Simulation summary

Crystal & Symmetry & Method & Result & measured \\
\hline
Sr2FeO4 & P21/c & HSE06 & largest unsigned sphere-projected magnetic moment among iron sites 2.98 μ_B; largest unsigned sphere-projected magnetic moment among oxygen sites 0.15 μ_B & Sr2FeO4 (I4/mmm): ordered moment = 2.65 μB (for Fe, 1.8 K, neutron powder diffraction) \\
ordered In$_{0.5}$Sc$_{0.5}$N & P$\bar{3}$m1 & OFR2 & calculated VBM–CBM gap 1.09 eV & - \\
HfMnSi & P-62m & r2SCAN & imaginary dielectric function ε$_2$ (interband only) at 0.5 eV 51; imaginary dielectric function ε$_2$ (interband only) at 0.75 eV 36; imaginary dielectric function ε$_2$ (interband only) at 1 eV 35; imaginary dielectric function ε$_2$ (interband only) at 1.25 eV 26; imaginary dielectric function ε$_2$ (interband only) at 1.5 eV 25; imaginary dielectric function ε$_2$ (interband only) at 2 eV 22 & - \\
GaTi$_2$C & R3m & r2SCAN & calculated VBM–CBM gap 0.00 eV & - \\
CoBaF$_6$ & R$\bar{3}$m & r2SCAN+U & mass per unit volume 4.75 g/cm3; decomposition energy (negative if stable) -88 meV atom⁻¹ & - \\
PtPd$_6$Mg$_5$ & Immm & r2SCAN & ε$_1$ at 633 nm -9.0; dielectric loss factor ε″ at 633 nm wavelength 17 & - \\
MoSn$_3$Zn$_4$P$_{16}$O$_{48}$ & P1 & r2SCAN & mass per unit volume 3.27 g/cm3; decomposition energy (negative if stable) 89 meV atom⁻¹; atomisation energy per atom 5.04 eV/atom & - \\
Cs$_2$Sb$_4$O$_7$ & P$\bar{1}$ & r2SCAN & E$_{form}$ -1.55 eV/atom & - \\